Computed values

1. Rb3Pu3SnSe8 (R-3m): r²SCAN+rVV10 V_zz at the Rb nucleus -5.03 ×10²¹ V/m², EFG asymmetry parameter η at the Rb site 0.27, Rb quadrupolar coupling constant C_Q (absolute value) 16.3 MHz, position of the highest-frequency peak in the rubidium NQR spectrum 8.23 MHz, V_zz at the Sn nucleus -1.55 ×10²¹ V/m², EFG asymmetry parameter η at the Sn site 0.00
2. InSn(BF4)F2 (C2, no. 5): r²SCAN+rVV10 bulk interlayer spacing 6.52 angstrom, shortest interlayer contact 3.23 angstrom
3. Rh2CuIn (P4/mmm, no. 123): r2SCAN V_zz at the In nucleus -2.24 ×10²¹ V/m², EFG asymmetry parameter η at the In site 0.00, In quadrupolar coupling constant C_Q (absolute value) 41.8 MHz, position of the highest-frequency peak in the indium NQR spectrum 6.97 MHz
4. Mn2Au3 (I4/mmm), +3% biaxial strain in the (001) plane: rSCAN magnetic moment per atom 1.7 μ_B/atom
5. Na2GeI4 (I4/mmm, no. 139): PET-OMAD-S (machine-learned potential) volume 38 A^3/atom
6. MgPtO3 (Cmcm): PBEsol volume 10 A^3/atom
7. Sc2TaAg (P4/mmm, no. 123): r2SCAN Sc–Ag nearest-neighbor distance 2.99 angstrom, Sc–Ta nearest-neighbor distance 3.05 angstrom
8. H-type lanthanum pyrosilicate: r2SCAN stiffness matrix element C44 45.2 GPa, stiffness matrix element C55 39.0 GPa, stiffness matrix element C66 28.1 GPa, stiffness matrix element C14 17.8 GPa, stiffness matrix element C15 6.9 GPa, stiffness matrix element C16 -0.4 GPa
9. SnGeSi6 (Pmm2, no. 25): r2SCAN lowest optical-branch frequency at the BZ center (negative for an imaginary mode) 77.28 cm-1
10. a-Si0.35N0.33H0.21C0.11 (density 2.278 g/cm³): r²SCAN+rVV10 (remark: a learned potential made the glass; this method failed its lab check; its conductivities tend to be low) thermal conductivity at 600 K from Allen-Feldman theory 1.11 W m⁻¹ K⁻¹
11. HfCu4Au (F-43m): r2SCAN modulus of rigidity 78.2 GPa, elastic modulus (E) 204 GPa, ν 0.30, calculated density 12.8 g/cc, incompressibility K 174 GPa, universal anisotropy index A^U 0.03
12. Zn3P2S8 (P-4n2): GW (G0W0@r²SCAN) calculated band gap E_g 4.1 eV [experimental value: band gap 3.12 eV (optical)]